DFT results

At the MS2 level, Cd3MgS2Te2 [Pmm2] ((100) plane strained biaxially by +1.6%) shows a mean electron mass of 0.14 m_e. According to DFT-r2SCAN, Pt7InAs2 (platinum indium arsenide) [I4/mmm] has a bulk modulus of 198 GPa. According to DFT-r2SCAN, hexagonal Fe3Ge has a bulk modulus of 143 GPa. At the DFT-r2SCAN level, LaIn3 intermetallic [Pm-3m] shows an elastic constant (C11) of 90.4 GPa, an elastic constant (C12) of 37.3 GPa and an elastic constant (C44) of 31.5 GPa. According to DFT-PBEsol, sphalerite-type CdSe has a volume of 28 Å³/atom. When CdSe (P63mc) is measured, the volume is 28.05 Å³/atom (diffraction). At the DFT-HSE06 level, N on Se's site in CdZnSe2 [Pmn21] (site 2a at 0 0.44 0.13) shows a transition level above valence band (0/-1) of 0.07 eV and a transition level below conduction band (0/-1) of 1.78 eV. At the DFT-r2SCAN level, ScIrZn [Cmcm] shows an absorption of a small sphere in water (400 to 700 nm) of 17 μm²/μm³ and an absorption of a small sphere in water (700 to 1350 nm) of 5.1 μm²/μm³. At the DFT-HSE06 level, the V_O defect in As2O5 [P41212] (Wyck. 8b, frac. coords. 0.16 0.26 0.77) (remark: further charges may be stable) shows a transition level above valence band (+2/0) of 2.00 eV and a transition level below conduction band (+2/0) of 1.68 eV. At the DFT-HSE06 level, EuAl2Cl8 (europium aluminum chloride) [P2/c] shows an electronic permittivity of 2.66, a refractive index of 1.63, a birefringence of 0.065, a reflectance below the gap of 0.057 and an electronic polarisability of 25.1 Å³ per formula unit. At the r2SCAN+rVV10 level, GdSbBr6 [C2] shows a calculated layer band gap of 2.88 eV, a calculated layer least direct gap within one spin of 2.91 eV and a calculated layer band gap with spin-orbit coupling of 2.65 eV. At the r2SCAN+U level, ScWO4 (scandium tungsten oxide) [Cmmm] shows a mean on site force constant (Sc) of 229 N/m, a mean on site force constant (W) of 502 N/m and a mean on site force constant (O) of 224 N/m. At the r2SCAN shifted to the HSE06 gap level, NaClO4·H2O [C2/c] shows a refractive index at long wavelengths of 1.49, an electronic permittivity of 2.22, a refractive index at 589 nm of 1.50, a birefringence at long wavelengths of 0.026, a birefringence at 589 nm of 0.026 and a Abbe number of 78.